Experiment gives Ni2SiO4 (Fd-3m) a heat capacity of 120.8 J/(mol K) (298.15 K, evaluated compilation). Experiment gives Ni2SiO4 (olivine, Pnma) a standard entropy of 128.1 J/(mol K) (298 K). Within harmonic phonons (r2SCAN, with PBEsol+U's Born charges), Ni2SiO4 spinel is found to have a high-to-low edge ratio of the lowest-lying vibrational band gap at the r2SCAN level (1 if no gap opens) of 1.03, a zero-point energy (ZPE) calculated with r2SCAN of 81.1 meV/atom, a S_vib(298 K, r2SCAN) of 102.2 J/(mol K) and a harmonic heat capacity CV at 298 K (r2SCAN) of 121.1 J/(mol K).

Y3GaTe2 (space group C2/m) was studied in r2SCAN, harmonic, where its high-to-low edge ratio of the lowest-lying vibrational band gap at the r2SCAN level (1 if no gap opens) equals 1, its zero-point energy (ZPE) calculated with r2SCAN equals 23.1 meV/atom and its S_vib(298 K, r2SCAN) equals 238.2 J/(mol K).

Ti3Mn (space group Immm) was studied in r2SCAN, harmonic, where its high-to-low edge ratio of the lowest-lying vibrational band gap at the r2SCAN level (1 if no gap opens) equals 1, its zero-point energy (ZPE) calculated with r2SCAN equals 38.9 meV/atom and its S_vib(298 K, r2SCAN) equals 108.4 J/(mol K).

ZnIn2GeN4 (space group I-42m) was studied in r2SCAN, harmonic, where its high-to-low edge ratio of the lowest-lying vibrational band gap at the r2SCAN level (1 if no gap opens) equals 1.38, its zero-point energy (ZPE) calculated with r2SCAN equals 68.7 meV/atom and its S_vib(298 K, r2SCAN) equals 159.2 J/(mol K).

B7AsO12 (space group P21/c) was studied in r2SCAN, harmonic, where its high-to-low edge ratio of the lowest-lying vibrational band gap at the r2SCAN level (1 if no gap opens) equals 1.07, its zero-point energy (ZPE) calculated with r2SCAN equals 124.7 meV/atom and its S_vib(298 K, r2SCAN) equals 272 J/(mol K).

When CaWO4 (I41/a) is measured, the standard entropy is 126.4 J/(mol K) (scheelite, 298.15 K). scheelite CaWO4 was studied in r2SCAN, harmonic, where its high-to-low edge ratio of the lowest-lying vibrational band gap at the r2SCAN level (1 if no gap opens) equals 1.18, its zero-point energy (ZPE) calculated with r2SCAN equals 69.8 meV/atom and its S_vib(298 K, r2SCAN) equals 126.0 J/(mol K).

Dy2MgS4 (space group Fd-3m) was studied in r2SCAN, harmonic, where its high-to-low edge ratio of the lowest-lying vibrational band gap at the r2SCAN level (1 if no gap opens) equals 1.08, its zero-point energy (ZPE) calculated with r2SCAN equals 36.6 meV/atom and its S_vib(298 K, r2SCAN) equals 214.9 J/(mol K).

Sn5W8O22 (space group P63/m) (element: Sn) was studied in r2SCAN, harmonic, where its high-to-low edge ratio of the lowest-lying vibrational band gap at the r2SCAN level (1 if no gap opens) equals 1.12, its zero-point energy (ZPE) calculated with r2SCAN equals 65.5 meV/atom, its S_vib(298 K, r2SCAN) equals 735 J/(mol K), its centroid of the Sn-projected phonon DOS calculated with r2SCAN equals 123 cm⁻¹, its Sn-sublattice mean force constant at the r2SCAN level equals 143 N/m and its r2SCAN rms vibrational amplitude of Sn per Cartesian direction at 0 K equals 0.0381 angstrom.